First-principles data

## orthorhombic Cr2ZrTaO8 [Cmmm, #65]
DFT-r2SCAN results
Cr local moment: 2.15 μ_B

## trigonal LiInUCl6 [P-31c, #163]
r²SCAN+U results
electron mass m* in the basal (ab) plane: 20 m₀
electron effective mass me* along the c direction: 33 m₀

## monoclinic La6Bi3Te2Se [C2/m, #12]
r²SCAN+rVV10 results
N(EF) including spin-orbit coupling: 0.45 per eV per atom

## BaCaMgBi2 [Cmc21]
HSE06+SOC results
ratio of c-axis electrical conductivity to relaxation time at 300 K without doping: 0.15 ×10¹⁸ per Ω m s
ratio of c-axis electrical conductivity to relaxation time at 600 K without doping: 0.94 ×10¹⁸ per Ω m s
ratio of c-axis electrical conductivity to relaxation time at 900 K without doping: 2.1 ×10¹⁸ per Ω m s

## monoclinic KHfS2F [P21/m, #11], vanadium replacing Hf
DFT-HSE06 results
(0/+) CTL above the VBM: 0.34 eV
donor ionization energy (0/+): 2.41 eV
acceptor ionization energy (-/0): 1.12 eV
(-/0) CTL below the CBM: 1.63 eV
(2-/-) CTL above the VBM: 2.74 eV
(2-/-) CTL below the CBM: 0.01 eV

## trigonal GdAu3O6 [P-3m1, #164]
DFT-HSE06 results
calculated min. direct gap: 3.57 eV
calculated Eg^SOC: 3.15 eV

## orthorhombic BaS3(100) surface [Aea2, #41], 3.4 Å thick film
DFT-PBEsol results
calculated bandgap energy: 1.00 eV
experiment: BaS3 (P-421m): band gap = 2.51 eV (nanostructure, diffuse reflectance)

## rhombohedral SnGeNb2(PO4)6 [R3, #146]
r²SCANh results
ΔEf: -2.44 eV/atom

## Sr3Cu2Si3 [Cmcm]
DFT-r2SCAN results
absorption cross section per unit volume of a small sphere in water from 400 to 700 nm: 22 μm²/μm³
absorption cross section per unit volume of a small sphere in water from 700 to 1350 nm: 7.6 μm²/μm³

## monoclinic Mg2In2Sn [C2/c, #15]
DFT-r2SCAN results
principal EFG component Vzz at the Mg site: 0.22 ×10²¹ V/m²
asymmetry parameter of the electric field gradient at Mg: 0.78
magnitude of the Mg quadrupole coupling constant: 1.05 MHz
highest Mg NQR frequency: 0.287 MHz
principal EFG component Vzz at the In site: 5.48 ×10²¹ V/m²
asymmetry parameter of the electric field gradient at In: 0.71

## monoclinic AgBi2Se3Cl [P21/m, #11], Sn replacing Bi, 2e (0.19, 0.25, 0.93), under optimal growth conditions for forming this defect
r²SCAN+rVV10 with HSE06 band edges results
midgap formation energy: 0.46 eV

## tetragonal ZnNi(CN)4 [P42/mcm, #132], electrons
r²SCAN+SOC results
600 K Seebeck coefficient when doped to 1e+18 carriers per cubic centimeter: -742 uV/K
600 K Seebeck coefficient when doped to 1e+19 carriers per cubic centimeter: -544 uV/K
600 K Seebeck coefficient when doped to 1e+20 carriers per cubic centimeter: -347 uV/K
600 K Seebeck coefficient when doped to 1e+21 carriers per cubic centimeter: -155 uV/K

## La5NiGe2 [Pbam]
DFT-r2SCAN results
partial DOS of La 5d states at EF per eV and La atom: 0.57
partial DOS of La 4f states at EF per eV and La atom: 0.050
partial DOS of Ni 3d states at EF per eV and Ni atom: 0.23
partial DOS of Ge 4s states at EF per eV and Ge atom: 0.003
partial DOS of Ge 4p states at EF per eV and Ge atom: 0.12

## hexagonal Ba3Fe2TiO9 [P63mc, #186], T/K = 600
r²SCAN+U results
a-axis lattice thermal conductivity: 1.9 W/(m K)
lattice thermal conductivity along the b axis: 1.9 W/(m K)
κL along c: 2.2 W/(m K)

## cubic NbRhPb [F-43m, #216]
TASK results
remark: doubtful
hole effective mass (harmonic mean over directions): 0.571 m₀

## triclinic C18H36Cl4N8O6Pt [P-1, #2]
r²SCAN+rVV10 results
electron effective mass along [010]: 14 m₀

## orthorhombic GdPdSn [Pnma, #62]
DFT-r2SCAN results
mean imaginary dielectric constant ε₂ due to interband transitions at wavelengths of 800 to 2500 nm: 22

## rhombohedral KTe3O6F [R-3, #148], T/K = 300
DFT-r2SCAN results
median group velocity vg of the heat carriers in the most thermally resistive direction: 1.2 km s⁻¹
median phonon lifetime (heat-carrying modes, minimum-κ direction): 6.5 ps

## orthorhombic Y5PdSb2 [Pnma, #62]
r²SCAN+rVV10 results
antimony 5p occupation number per atom: 3.9
occupied Sb 5p band center relative to the Fermi level: -3.19 eV

## tetragonal PtAuSn4 [P4/mmm, #123]
DFT-r2SCAN results
N(EF) including spin-orbit coupling: 0.39 per eV per atom

## tetragonal Ag4Zn3Ga [P4/mmm, #123]
DFT-r2SCAN results
minimum Ag–Zn interatomic distance: 2.71 Å
minimum Ag–Ga interatomic distance: 2.82 Å

## CrVO4-type VPO4, T/K = 600
r²SCAN+U results
upper cut-off frequency enclosing 50% of the integrated spectral thermal conductivity κ(ω): 113 1/cm
upper cut-off frequency enclosing 90% of the integrated spectral thermal conductivity κ(ω): 278 1/cm

## cubic ScWF6 [Fm-3m, #225], neutral H in an interstitial position, 32-atom cell, chemical potentials of the pure elements
DFT-r2SCAN results
energy of formation: 2.08 eV

## rhombohedral AgInS2 [R-3m, #166]
r²SCAN shifted to the HSE06 gap results
refractive index n (λ → ∞): 2.47
optical dielectric constant: 6.12
real part of the complex refractive index at 589 nm: 2.65
long-wavelength birefringence: 0.179
birefringence at a wavelength of 589 nm: 0.175
direct absorption onset at α = 1 μm⁻¹: 2.85 eV
experiment: AgInS2 (chalcopyrite, I-42d): refractive index = 2.5